First-principles data

At the PBE level, CuSe in F-43m shows a formation energy from the elements of -0.13 eV/atom. Experimentally, CuSe (P63/mmc) has a formation enthalpy of -33.5 kJ/mol, or -0.1736 eV/atom (powder, 298.15 K, EMF).

At the r2SCAN+rVV10 level, the (10-12) face of hexagonal ordered Hf0.5Ti0.5 in P-6m2, #187 shows a γ_surf of 2.24 J/m².

According to PBE, HgIn2Se4 in I-4 has a conduction-band effective mass of 0.09 mₑ.

According to HSE06, magnesite (magnesium carbonate) has a computed direct band gap of 7.77 eV and a density of 3.00 g/cm^3. As measured, MgCO3 (R-3c) has a density of 2.958 g/cm³ (magnesite).

According to r2SCAN+rVV10, MnNi2Be2 in I4mm has a formation energy from the elements of -0.31 eV/atom.

According to r2SCAN+rVV10 with independent particles and HSE06's gap, at 589 nm, monoclinic SnNbCl7 in Cm, #8 has a Δn at 589 nm (for hν < direct Eg) of 0.133 and an index of refraction at λ = 589 nm (if hν is below the direct bandgap) of 2.31.

At the r²SCAN level, hexagonal NaRhH3 in P63/mmc, #194 shows a density of 4.42 g/cm^3, a formation energy with respect to competing phases of 69 meV atom⁻¹, a cohesive energy (E_coh) of 2.97 eV/atom and a D(EF) of 0.08 per eV per atom.

According to r2SCAN+U, rhombohedral MnFe2GeO6 in R3, #146 has a density of 5.42 g/cm^3 and a formation energy with respect to competing phases of 29 meV atom⁻¹.